First-principles data

Q: What does LDA give for CaZnSi (space group P6₃/mmc)?
A: The mean atomic volume is 19.6 Å3/atom.

Q: What does HSE06+D3 give for Si₂H₄O₂SSe (space group Pc) (at 3 GPa)?
A: The unit cell dimension a is 5.444 angstrom, the lattice constant b is 5.897 angstrom, the c lattice constant is 8.118 angstrom, the density is 2.695 g/cm^3, the mean nearest-neighbour distance is 1.574 angstrom and the shortest center-to-vertex distance in the Si coordination polyhedron is 1.455 angstrom.

Task: estimate the r²SCANh, of the electrons alone, at long wavelengths result for CsRbLuGaO₄ (space group Pca2₁).
Answer: index of refraction 1.733 and birefringence 0.006

Q: What does mBEEF give for LiIrBi2O6 (space group R3) (-2.4% biaxial strain in the (11-20) plane)?
A: The theoretical electronic band gap is 0.00 eV.

Task: estimate the r²SCAN+rVV10 result for I-42d SiO2(100) on Fm-3m Cs2PbCl6(100).
Answer: shortest nearest-neighbor distance across the interface 2.08 angstrom

Q: What does HSE give for Hg substituting for Cd in Cu2CdSnS4 (space group Pmn21) (1 in 4)?
A: The theoretical largest spacing between adjacent energy levels near the Fermi level is 1.160 eV and the theoretical energy gap between occupied and unoccupied states is 1.160 eV.
In experiments on undoped Cu2CdSnS4 (I-42m), the band gap is 1.38 eV.

Task: estimate the rVV10 result for Mo₂W₂Se₇S (space group Cm).
Answer: maximum zone-centre vibrational frequency of the computational cell 384.3 1/cm and energy of mixing ΔE_mix (reference states: MoWSe₄ and MoWS₄, both in space group P6̄m2) 5.780 meV per atom

Q: What does r²SCAN give for Y₂Pd₁₄B₅ (space group I4₁/amd)?
A: The bare plasma frequency ω_pl is 2.58 eV, the RMS Fermi velocity is 3.29 ×10⁵ m/s, the product of electrical resistivity ρ and carrier mean free path λ is 26.0 ×10⁻¹⁶ Ω m², the ω_p,min is 1.83 eV, the plasma frequency along the direction where it is highest is 2.88 eV and the resistivity scaling figure of merit ρλ for the best axis is 21.0 ×10⁻¹⁶ Ω m².

Q: What does HISS give for TaW₂MoAs₄ (space group Pmm2) (on the lattice of TaW2MoP4)?
A: The theoretical electronic band gap is 0.00 eV.

Task: estimate the r²SCAN+U+rVV10 result for C₄H₆CoO₆ (space group P2₁/c).
Answer: E_hull 152 meV per atom and density 2.35 g/cm^3

Q: What does r²SCAN give for SrCaGe₃ (space group Cmcm)?
A: The bare plasma frequency ω_pl is 3.40 eV, the RMS Fermi velocity is 5.84 ×10⁵ m/s, the product of electrical resistivity ρ and carrier mean free path λ is 26.6 ×10⁻¹⁶ Ω m², the ω_p,min is 2.33 eV, the plasma frequency along the direction where it is highest is 4.18 eV and the resistivity scaling figure of merit ρλ for the best axis is 18.8 ×10⁻¹⁶ Ω m².

Q: What does r²SCAN+rVV10 give for Ba₂GaBi₄ (space group I4/mmm)?
A: The formation energy from the elements is -0.56 eV per atom.

Task: estimate the r²SCAN result for SrAl2O4 (space group C2) (remark: has imaginary modes).
Answer: maximum imaginary frequency in the phonon spectrum (given as negative) -25 1/cm, highest phonon frequency ω_max 946 1/cm and ω_LO,max at Γ 946 1/cm

Task: estimate the LC-ωPBE result for K2HgSnSe4 (space group I-42m).
Answer: theoretical electronic band gap 6.99 eV
In experiments on K2HgSnSe4 (tetragonal), the band gap is 2.01 eV.

Task: estimate the PBEsol+SOC result for Cu₂CoAl₄ (space group P4/mmm).
Answer: density of states within about 0.2 eV of the Fermi energy 0.413 states/eV per atom

Task: estimate the r²SCAN result for CoPdAs (space group P-62m).
Answer: shear elastic modulus 61 GPa and Young modulus 165 GPa

Q: What does GGA-PBEsol give for CuVO₃ (space group Cmcm)?
A: The lowest optical phonon frequency at Γ (imaginary shown as negative) is -103.1 1/cm.

Q: What does r²SCAN+rVV10 shifted to the HSE06 gap give for caoxite (CaC₂O₄·3H₂O)?
A: The refractive index at 589 nm in a direction 42° from the a axis is 1.51, the refractive index at 37° from [001] at a wavelength of 589 nm is 1.57 and the refractive index at 589 nm in a direction 26° from the b axis is 1.59.

Q: What does r²SCAN give for Mg₂HfSnO₆ (space group R3) (remark: signs depend on the cell's orientation)?
A: The second-harmonic generation coefficient d33 is -3.67 pm/V, the second-harmonic generation coefficient d22 is 1.60 pm/V, the second-harmonic generation coefficient d31 is 0.73 pm/V and the second-harmonic generation coefficient d11 is -0.42 pm/V.

Task: estimate the r²SCAN with HSE06 band edges result for Beᵢ in CdBeS₂ (space group I4̄2d) (remark: further charges may be stable).
Answer: transition level (2+/0) above E_v 2.70 eV and transition level (2+/0) below E_c 0.83 eV

Task: estimate the r²SCAN+rVV10 result for Ba₄Sb₂O (space group P2₁/m).
Answer: electric field gradient (EFG) V_zz at oxygen nuclei -0.71 ×10²¹ V/m², O quadrupolar asymmetry parameter η_Q 0.11, magnitude of e²qQ/h at the O site 0.437 MHz and position of the highest-frequency peak in the oxygen NQR spectrum 0.131 MHz

Q: What does r²SCAN+rVV10 give for the Os(0001)–monolayer MoSe₂ interface?
A: The work of adhesion W_adh for rigid separation is 1.37 J/m², the interfacial spacing is 2.46 angstrom, the WF of the contact is 5.46 eV and the vacuum level with the sheet relative to that without it is -0.858 eV.

Q: What does r²SCAN give for Mg12Ga6Sn (space group R-3)?
A: The shortest Mg–Ga bond length is 2.88 angstrom and the shortest Mg–Sn bond length is 3.13 angstrom.

Task: estimate the r²SCAN result for Mg₂AgGe₂ (space group P4/mbm).
Answer: average Bader charge of Mg 1.59 e, average Bader charge of Ag -0.46 e and average Bader charge of Ge -1.36 e